Simulation summary

1. TiTaNb2Ge2 [P4mm]: PBEsol (remark: without LO-TO splitting) maximum zone-center phonon frequency (no LO-TO splitting) 323 1/cm
2. zinc-blende ZnSe, Ru substitutional on Zn (Ru_Zn): HSE06 PL band width W(300 K) for electron capture by the +1 state 0.33 eV
3. Nb2WB2 [P4/mbm]: r2SCAN electric field gradient Vzz at B 0.15 ×10²¹ V/m², asymmetry parameter of the electric field gradient at B 0.98, magnitude of e²qQ/h at the B site 0.143 MHz, max. NQR freq. (B) 0.082 MHz
4. K2NaInP2 [Ibam]: r2SCAN+rVV10 K root mean square displacement (1D RMSD) at 0 K 0.068 Å, Na root mean square displacement (1D RMSD) at 0 K 0.068 Å, In root mean square displacement (1D RMSD) at 0 K 0.041 Å, P root mean square displacement (1D RMSD) at 0 K 0.056 Å
5. Cs2SnI6 [Fm-3m], (331) slab, terminated by 2 I (out of CsI3) over CsI (out of CsI3) and Sn, from the bulk band edges: r2SCAN+rVV10 surface ionization energy 6.14 eV [lab value: Cs2SnI6 (Fm-3m): surface ionisation energy 5.94 eV (powder, 300 K, UPS)]
6. YNiSi [Pnma], (101) slab: r2SCAN r²SCAN adsorption energy E_ads of molecularly adsorbed NH3 -0.97 eV
7. EuCoP2O7 [P-1]: r2SCAN+U distance to the convex hull 15 meV atom⁻¹, D_calc 4.92 g/cc
8. CaZn2Ge2 [C2/m]: r2SCAN unscreened Drude plasma frequency ħω_p 1.85 eV, lowest bare plasma energy over all polarisations 1.68 eV, energy of the lowest plasmon mode 14.33 eV, solar-weighted absorptance of an optically thick sample 45 %, VLT (10 nm film) 16 %, spectral width of the hyperbolic regime 0.00 eV
9. beta-Ga2O3 [C2/m], Ca on Ga's site next to a vacancy of Ga: HSE06 (remark: Ca_Ga–v_Ga(+3) can rearrange into a lower defect; the host may rearrange around Ca_Ga–v_Ga(+3); Ca_Ga–v_Ga can rearrange into a lower defect; v_Ga(+2) can rearrange into a lower defect; the host may rearrange around v_Ga(+2); v_Ga can rearrange into a lower defect) Eb (Fermi level at the host's own trapped hole's level, positive means attraction) 1.18 eV
10. Tl2Ba3PuO9 [P-3m1]: r2SCAN shifted to the HSE06 gap RI (long-wavelength limit) 2.28, high-frequency dielectric constant 5.21, optical constant n at 589 nm 2.46, optical anisotropy Δn in the long-wavelength limit 0.010, birefringence at a wavelength of 589 nm 0.058, optical absorption edge at 1 μm⁻¹ (direct transitions only) 2.24 eV
11. Mg6SnSiNF [F-43m], -1.6% uniaxial strain along [111]: PBEsol energy relative to the unstrained structure 1.465 meV atom⁻¹, uniaxial stress (tension positive) -1.764 GPa
12. Hf2Co3Ir [R-3m]: r2SCAN unscreened Drude plasma frequency ħω_p 2.78 eV, lowest bare plasma energy over all polarisations 2.50 eV, energy of the lowest plasmon mode 17.83 eV, solar-weighted absorptance of an optically thick sample 39 %, VLT (10 nm film) 16 %, spectral width of the hyperbolic regime 0.00 eV
13. CrPd15In4 [P4/mmm]: r2SCAN minimum chromium–palladium bond distance d_min 2.74 Å, shortest Pd–Pd bond length 2.74 Å, minimum palladium–indium bond distance d_min 2.81 Å
14. NbCrRuZn [F-43m]: r2SCAN g(EF) 0.051 per eV per atom
15. TaNbSi3As [Cm]: r2SCAN minimum optical phonon frequency ω_min at the Γ point (imaginary modes negative) 96.04 1/cm
16. RbLi2Be2H7 [Pnma]: r2SCAN electric field gradient Vzz at Rb -3.21 ×10²¹ V/m², asymmetry parameter of the electric field gradient at Rb 0.25, magnitude of e²qQ/h at the Rb site 10.4 MHz, max. NQR freq. (Rb) 5.24 MHz, electric field gradient Vzz at Li 0.06 ×10²¹ V/m², asymmetry parameter of the electric field gradient at Li 0.66
17. Hg5STe4 [Imm2]: PBEsol polycrystalline shear modulus in the Voigt-Reuss-Hill approximation 14.21 GPa, VRH-averaged elastic modulus E 38.46 GPa, Poisson's ratio from the Hill-averaged bulk and shear moduli 0.354, longitudinal sound speed in the polycrystalline material 2.824 km/s, polycrystalline shear wave velocity 1.343 km/s, Debye characteristic temperature from elastic data 140.8 K
18. AlN [P4_2/mnm]: HSE06 theoretical band gap 5.22 eV [lab value: AlN (P63mc): band gap 5.9 eV]
19. La2Cu5Ge3 [Ibam]: r2SCAN theoretical band gap 0.00 eV
20. La2IrCu3Ga4 [P-4m2]: r2SCAN (remark: metallic, and in good metals electrons carry most of the heat) Pugh's ratio B/G 2.88, vl 4.18 km/s, shear wave velocity 2.03 km/s, average elastic wave velocity vm 2.29 km/s, Debye temperature (ΘD) 258 K, lower limit of lattice thermal conductivity 0.66 W/(m K)
21. SrS3 [P-42_1m], electron carriers: HSE06 + SOC Seebeck coefficient (1e+18 cm⁻³ doping, 900 K) -705 μV/K, Seebeck coefficient (1e+19 cm⁻³ doping, 900 K) -507 μV/K, Seebeck coefficient (1e+20 cm⁻³ doping, 900 K) -315 μV/K, Seebeck coefficient (1e+21 cm⁻³ doping, 900 K) -152 μV/K
22. AuSnSb [R3], Zn substituting for Au (site 1 of 3), 1 in 12: r2SCAN-L electronic DOS in a window of about ±0.4 eV centered on the Fermi energy 0.454 states/eV per atom
23. HgMn4Cl8 [C2/m]: r2SCAN+U 5d orbital population per Hg atom (occupied states) 10, VBM-referenced center of mass of the occupied Hg 5d partial DOS -4.29 eV, 3d orbital population per Mn atom (occupied states) 5.2, VBM-referenced center of mass of the occupied Mn 3d partial DOS -4.35 eV, 3p orbital population per Cl atom (occupied states) 5.6, VBM-referenced center of mass of the occupied Cl 3p partial DOS -4.05 eV
24. Ba5Si8O21 [C2/c]: r2SCAN conduction-band effective mass 0.48 m_0
25. ordered AuSe0.5S0.5 [Cm]: r2SCAN+rVV10 E_f -0.08 eV atom⁻¹
26. NaCaBe2(BO3)2F [Cc]: r2SCAN highest longitudinal-optic (LO) polar mode frequency 1421 1/cm
27. MgGe2 [R-3m]: r2SCAN shortest Ge–Ge bond length 2.54 Å, minimum magnesium–germanium bond distance d_min 2.87 Å
28. LiInSi2N4 [I-4]: r2SCAN D_calc 4.50 g/cc, decomposition energy (negative if stable) 13 meV atom⁻¹, atomisation energy per atom 5.06 eV atom⁻¹
29. NaTaO3 [Cmcm]: r2SCAN slope of Eg versus pressure 18.9 meV/GPa, theoretical hydrostatic deformation potential of the gap (dE_g/dlnV) -2.72 eV, theoretical direct-gap volume deformation potential aV -2.77 eV, modulus of hydrostatic compression 144 GPa
30. MnPd8As2 [Cm]: r2SCAN ρλ figure of merit along the worst transport axis 28.4 ×10⁻¹⁶ Ω m²
31. RbTlPb2Cl6 [R3], on the lattice of KTlPb2Cl6: PBEsol theoretical band gap 2.73 eV
32. Mg8NiAg2 [C2/m]: r2SCAN real part of the dielectric function at 633 nm -21, absorptive part ε2 of the complex permittivity for 633 nm light 23